Calculated properties

With r²SCAN, we obtain for MgAg₃ (space group P6₃/mmc, no. 194) a formation energy from the elements of -0.13 eV/atom.
Calculations on TlIO₄ (thallium periodate) (space group I4₁/a, no. 88) with r²SCAN yield a V/N of 18.4 Å³/atom.
With r²SCAN+rVV10, we obtain for tetragonal InGaSb₂(100) [zincblende (110)] grown on rhombohedral InSe(0001) an ideal work of separation (W_sep) of 0.19 J/m², a minimum atom–atom distance between film and substrate of 3.53 Å and an interfacial dipole shift of -0.06 eV.
Calculations on Ga on Al's site next to O on N's site in wurtzite AlN (space group P63mc) with HSE (remark: shallow levels aren't counted) yield a highest stable charge state of 1 e and a lowest stable net charge of -1 e.
With r²SCAN+rVV10, we obtain for KAlMo₂O₈ (potassium aluminum molybdate) (space group P-3m1, no. 164) a theoretical density of 3.52 g cm⁻³, an E_compound − E_competing phases of -7 meV atom⁻¹ and an E_coh of 5.72 eV/atom. When it is measured, the density is 3.4 g/cm³ (X-ray density).
With vdW-DF3-opt2, we obtain for Cr3Si-type Nb₃Pt (under biaxial strain of -1% in the (110) plane) a near-Fermi-level density of states (DOS, window half-width ≈ 0.2 eV) of 1.287 states/eV per atom.
With r²SCAN+SOC, we obtain for holes in NdZnSbO (space group P4/nmm) (remark: The undoped crystal's own electrons and holes change the coefficient by 10 μV/K or more up to 10¹⁸ per cm³ at 300 K, up to 10¹⁹ at 600 K and up to 10²⁰ at 900 K, and the second set's often at heavier doping and lower temperature too. Those values, of which some even have their sign reversed, hang on the gap, and on giving electrons and holes the same relaxation time. r2SCAN usually makes a gap too narrow. In the DFT code and without spin-orbit coupling, HSE06 gives these bands a gap of 0.83 eV) a S (600 K, doping 1e+18 cm⁻³) of -20 uV/K, a S (600 K, doping 1e+19 cm⁻³) of 283 uV/K, a S (600 K, doping 1e+20 cm⁻³) of 200 uV/K and a S (600 K, doping 1e+21 cm⁻³) of 79 uV/K.
With r²SCAN, we obtain for RbCO₃ (space group R-3c, no. 167) a V/N of 20.2 Å³/atom. In the lab, RbCO3 (P21/c) shows a volume of 15.37 Å³/atom (diffraction).
With MS2, we obtain for OsO4 (space group C2/c) a formation energy from the elements of -0.90 eV/atom. In experiments on it, the formation enthalpy is -94.2 kcal/mol, or -0.817 eV/atom (yellow, 298 K).
Calculations on Ca₄OS₃ (space group Pmn2₁, no. 31) (strained +3.6% in shear between [100] and [010]) with r²SCAN yield an energy relative to the unstrained structure of 0.247 meV atom⁻¹ and a shear stress τ of 0.087 GPa.
With CHGNet 0.3.0 (machine-learned potential), we obtain for TiAlB₄ (space group P6/mmm, no. 191) (under biaxial strain of -1.5% in the (11-20) plane) a V/N of 8.4 Å³/atom.
Calculations on antimony incorporated on the molybdenum sublattice in WMoS₂Te₂ (space group P2₁/m, no. 11) (1 of 4 replaced) with optB88-vdW yield a near-Fermi-level density of states (DOS, window half-width ≈ 0.4 eV) of 0.385 states/eV per atom.
Calculations on delafossite AgScO₂ with HSE yield a calculated E_g^dir of 4.17 eV and a calculated band-gap energy (incl. SOC) of 3.49 eV. Experimentally, AgScO2 (R-3m) has an optical gap of 3.8 eV (powder, diffuse reflectance).
With r²SCAN, we obtain for SrB₂S₄ (space group Cc, no. 9) a stiffness matrix element C46 of -1.8 GPa.
Calculations on TiNiCuIn (space group F-43m, no. 216) with HSE yield a near-Fermi-level density of states (DOS, window half-width ≈ 0.2 eV) of 0.335 states/eV per atom and an average band velocity magnitude at E_F of 4.503 10⁵ m/s.
With r²SCAN, we obtain for CaIn₂S₄ (calcium indium sulfide) (space group Cccm, no. 66) (300 K) a median v_g (heat carriers, highest-κ direction) of 2.1 km/s and a median lifetime of heat-carrying phonons along the direction of highest thermal conductivity of 5.1 ps.
Calculations on Sc₆GaP₂ (space group Immm, no. 71) with r²SCAN yield a mean Sc Bader volume of 15.4 Å³, a mean Ga Bader volume of 33.2 Å³ and a mean P Bader volume of 26.2 Å³.
Calculations on carbon incorporated on the arsenic sublattice in MgAs₄ (space group P4₁2₁2, no. 92) (8b site (0.07, 0.68, 0.8), under growth conditions most favorable to the defect) with r²SCAN with HSE06 band edges yield a defect formation energy at the valence band maximum (q = +1) of 2.65 eV, a defect formation energy at the valence band maximum (q = 0) of 3.01 eV and a defect formation energy at the valence band maximum (q = -1) of 3.47 eV.
Calculations on In₂Al₃P₄Sb (space group Imm2, no. 44) with PET-OMat-S (machine-learned potential) yield a V/N of 24.7 Å³/atom.
Calculations on N vacancy in Li10Mg3Zn7N10 (space group Pmn21) with a hydrogen-like model (on r²SCAN's band mass) (remark: a hydrogen-like estimate) yield a depth of the defect donor level from the conduction band edge (HSE06 hybrid functional) of 0.02 eV.
Calculations on BaSrGdNbO₆ (space group P-1, no. 2) with r²SCAN yield a valence-band effective DOS at 300 K of 9.6e+19 per cm³, a VB1–VB2 splitting in the spin channel of the VBM of 0.00 eV and a magnitude of the VBM offset between spin channels of 0.21 eV.
Calculations on a nitrogen self-interstitial in CdCN₂ (cadmium cyanamide) (space group R-3m, no. 166) (host decomposition products as atomic reservoirs) with r²SCAN with HSE06 band edges yield a defect formation energy at the valence band maximum (q = +1) of 3.66 eV, a defect formation energy at the valence band maximum (q = 0) of 3.87 eV, a defect formation energy at the valence band maximum (q = -1) of 5.82 eV, a defect formation energy at the valence band maximum (q = -2) of 8.31 eV and a defect formation energy at the valence band maximum (q = -3) of 10.82 eV.
With r²SCAN+rVV10 with HSE06 band edges, we obtain for lanthanum incorporated on the calcium sublattice in Ca₅Bi₃F (space group I4/mcm, no. 140) (4c (0, 0, 0)) a (0/+) donor level above the valence band of 0.42 eV and a (0/+) donor level below the conduction band of 0.01 eV.
With r²SCAN, we obtain for CuScAs₂O₇ (space group C2, no. 5) a stiffness matrix element C46 of -1.1 GPa.